Simulation summary

In the lab, AgF2 (Pbca) shows an ordered moment of 0.7 μB (powder, for Ag, neutron diffraction). With r²SCANh, we obtain for alpha-AgF₂ (No. 61) a maximum local magnetic moment of 0.57 μ_B, a saturation magnetization of 0.00 T and an energy by which FM order is favored over the best competing order of -42 meV per magnetic atom.
Calculations on TcP₂O₇ (No. 15) with r2SCAN meta-GGA yield a maximum local magnetic moment of 1.70 μ_B, a saturation magnetization of 0.00 T and an energy by which FM order is favored over the best competing order of -27 meV per magnetic atom.
Calculations on ScTiV₂Ge₂ (No. 99) with r2SCAN meta-GGA yield a maximum local magnetic moment of 0.51 μ_B, a saturation magnetization of 0.00 T, an unsigned degree of spin polarisation at EF of 0.0 % and an energy by which FM order is favored over the best competing order of -5.8 meV per magnetic atom.
With r2SCAN meta-GGA, we obtain for LiV₃O₆ (No. 148) a maximum local magnetic moment of 1.23 μ_B, a saturation magnetization of 0.49 T, an unsigned degree of spin polarisation at EF of 100 % and an energy by which FM order is favored over the best competing order of 33.7 meV per magnetic atom.
With r2SCAN meta-GGA, we obtain for ZrB (No. 63) (remark: the magnetic order is undecided) a maximum local magnetic moment of 0.09 μ_B, a saturation magnetization of 0.10 T, an unsigned degree of spin polarisation at EF of 33 % and an energy by which FM order is favored over the best competing order of 3 meV per magnetic atom.
Calculations on K₂MnVF₆ (No. 225) with DFT (PBE) yield a maximum local magnetic moment of 4.12 μ_B, a saturation magnetization of 0.16 T and an energy by which FM order is favored over the best competing order of -32 meV per magnetic atom.
Calculations on UTc₂ (No. 63) with r2SCAN meta-GGA yield a maximum local magnetic moment of 1.67 μ_B, a saturation magnetization of 0.37 T, an unsigned degree of spin polarisation at EF of 33 % and an energy by which FM order is favored over the best competing order of 27 meV per magnetic atom.
Calculations on MnNiAs (P42/mmc) with r2SCAN meta-GGA (remark: the magnetic order is undecided) yield a maximum local magnetic moment of 3.79 μ_B, a saturation magnetization of 1.02 T, an unsigned degree of spin polarisation at EF of 35 % and an energy by which FM order is favored over the best competing order of 0.8 meV per magnetic atom.
Calculations on NiCr3O6 (P1) with r²SCAN+U yield a maximum local magnetic moment of 2.34 μ_B, a saturation magnetization of 0.73 T and an energy by which FM order is favored over the best competing order of -18.2 meV per magnetic atom.
With r²SCAN+U, we obtain for CuVF₈ (No. 13) (remark: the magnetic order is undecided) a maximum local magnetic moment of 1.20 μ_B, a saturation magnetization of 0.19 T and an energy by which FM order is favored over the best competing order of 0.0 meV per magnetic atom.
With r2SCAN meta-GGA, we obtain for Li₁₇Fe₆N₁₂ (No. 23) (remark: the magnetic order is undecided) a maximum local magnetic moment of 2.97 μ_B, a saturation magnetization of 0.00 T and an unsigned degree of spin polarisation at EF of 21 %.
Calculations on Sm₅Bi₃ (No. 193) with r2SCAN meta-GGA (remark: 4f moments left out) yield a maximum local magnetic moment of 0.11 μ_B, a saturation magnetization of 0.02 T, an unsigned degree of spin polarisation at EF of 10 % and an energy by which FM order is favored over the best competing order of 5 meV per magnetic atom.
Calculations on Sr₂FeRuO₆ (No. 14) with r²SCAN+U yield a maximum local magnetic moment of 3.93 μ_B, a saturation magnetization of 0.00 T and an energy by which FM order is favored over the best competing order of -61 meV per magnetic atom.
Calculations on Ra₂NiRhO₆ (No. 225) with r²SCAN+U yield a maximum local magnetic moment of 1.71 μ_B, a saturation magnetization of 0.00 T and an energy by which FM order is favored over the best competing order of -6 meV per magnetic atom.
With PBE+U, we obtain for CrMoCl4F2 (P4/m) a maximum local magnetic moment of 2.59 μ_B, a saturation magnetization of 0.00 T and an energy by which FM order is favored over the best competing order of -28 meV per magnetic atom.
Calculations on K₂NiF₅ (No. 65) with r²SCAN+U yield a maximum local magnetic moment of 0.90 μ_B, a saturation magnetization of 0.00 T and an energy by which FM order is favored over the best competing order of -89 meV per magnetic atom.